Calculations on Cs3F2Br (P-3m1) with r2SCAN+SOC yield a cell volume per atom of 32.9 Å³ per atom. With r2SCAN meta-GGA, we obtain for orthorhombic Ag₃Sc₂La₃ (Immm, orthorhombic) a cell volume per atom of 26.9 Å³ per atom. Calculations on monoclinic HgZnCu₄Ge₂S₂Se₆ (Cm, monoclinic) (+3% biaxial strain in the (001) plane) with r2SCAN meta-GGA yield a cell volume per atom of 22.4 Å³ per atom. Experimentally, Sb2WO6 (P-1) has a volume of 14.04 Å³/atom (295 K, diffraction). With GGA-PBEsol, we obtain for monoclinic Sb₂WO₆ (C2/m, monoclinic) a cell volume per atom of 13.7 Å³ per atom. Measurements on Os2RbO6 (Fd-3m) find a volume of 14.37 Å³/atom (300 K, diffraction). Calculations on Os₂RbO₆ β-pyrochlore with optB88-vdW yield a cell volume per atom of 14.7 Å³ per atom. As measured, PdSn (Pnma) has a volume of 18.74 Å³/atom (diffraction). With r2SCAN meta-GGA, we obtain for PdSn (Pnma) a cell volume per atom of 19.5 Å³ per atom. With r2SCAN meta-GGA, we obtain for orthorhombic ordered InP₀.₂Sb₀.₈ (Cmmm, orthorhombic) (at 2 GPa) a cell volume per atom of 26.3 Å³ per atom. With r2SCAN+rVV10, we obtain for monoclinic thallic sulfide (Tl₂S₃) (Cc, monoclinic) a cell volume per atom of 25.8 Å³ per atom. Calculations on monoclinic Al₈Mn₂Li (Cm, monoclinic) with r2SCAN meta-GGA yield a cell volume per atom of 14.8 Å³ per atom. With r2SCAN meta-GGA, we obtain for monoclinic Ga₂Nd₅ (C2/c, monoclinic) a cell volume per atom of 31.4 Å³ per atom. With HSE06 hybrid DFT, we obtain for monoclinic ordered In₀.₁₂₅Al₀.₈₇₅N (Cm, monoclinic) a cell volume per atom of 10.9 Å³ per atom. With PET-OMat-S (machine-learned potential), we obtain for tetragonal ordered Mg₀.₅Hg₀.₅S (I4̄2d, tetragonal) a cell volume per atom of 24.9 Å³ per atom. With SOGGA11, we obtain for rhombohedral Mo₃W₄ (R3m, rhombohedral) a cell volume per atom of 15.9 Å³ per atom. With HSE06 hybrid DFT, we obtain for tetragonal HfTi₃CN₃ (P4/mmm, tetragonal) (+3% uniaxial strain along [110]) a cell volume per atom of 10.3 Å³ per atom. Calculations on tetragonal Bi₂MgO₆ (P4₂/mnm, tetragonal) (+3% uniaxial strain along [001]) with r2SCAN meta-GGA yield a cell volume per atom of 12.8 Å³ per atom. With r2SCAN0, we obtain for monoclinic SnSrSe₂ (Cm, monoclinic) a cell volume per atom of 29.8 Å³ per atom. Calculations on trigonal Nb₂LiNaSe₄ (P3̄m1, trigonal) with PET-OMat-S (machine-learned potential) yield a cell volume per atom of 19.7 Å³ per atom. Calculations on CrIrPt2 (P4/mmm) with r2SCAN meta-GGA yield a cell volume per atom of 14.4 Å³ per atom. With r2SCAN meta-GGA, we obtain for CuGaMoO5 (P-1) a cell volume per atom of 11.2 Å³ per atom. With rigid-ion Morse (force field), we obtain for monoclinic ZrMgSi₂O₇ (C2, monoclinic) a cell volume per atom of 11.9 Å³ per atom. Calculations on Pd(BF4)F (C2/c) with r2SCAN+rVV10 yield a cell volume per atom of 12.4 Å³ per atom. Calculations on orthorhombic FeMnGe (Pmmn, orthorhombic) (at 4 GPa) with GGA-PBEsol yield a cell volume per atom of 12.3 Å³ per atom. Calculations on Au2RuTe3 (P1) with r2SCAN+rVV10 yield a cell volume per atom of 22.6 Å³ per atom. Calculations on hexagonal AgSr₂LiP₂ (P6̄m2, hexagonal) with BEEF-vdW yield a cell volume per atom of 23.3 Å³ per atom. With r2SCAN meta-GGA, we obtain for Ca2SiGeO6 (Fm-3m) a cell volume per atom of 9.7 Å³ per atom. Calculations on cubic AlPbSrGeO₆ (F4̄3m, cubic) with r2SCAN+rVV10 yield a cell volume per atom of 10.8 Å³ per atom. Calculations on tetragonal Zr₂LaSrO₆ (I4̄2m, tetragonal) with GGA-PBEsol yield a cell volume per atom of 13.7 Å³ per atom. Calculations on tetragonal Nb₅Ta₂Hf (P4/mmm, tetragonal) with r2SCAN meta-GGA yield a cell volume per atom of 18.5 Å³ per atom. Calculations on tetragonal Al₂GaInSb₄ (P4̄2m, tetragonal) with r2SCAN+rVV10 yield a cell volume per atom of 30.3 Å³ per atom. With r2SCAN meta-GGA, we obtain for rhombohedral GaGe₂Si₄As (R3m, rhombohedral) a cell volume per atom of 21.4 Å³ per atom. With r2SCAN+rVV10, we obtain for monoclinic Ca₄S₃Cl₂ (C2/m, monoclinic) a cell volume per atom of 25.4 Å³ per atom. With r2SCAN+D3(BJ), we obtain for trigonal Ga₂CdGeO₆ (P3̄m1, trigonal) a cell volume per atom of 11.6 Å³ per atom.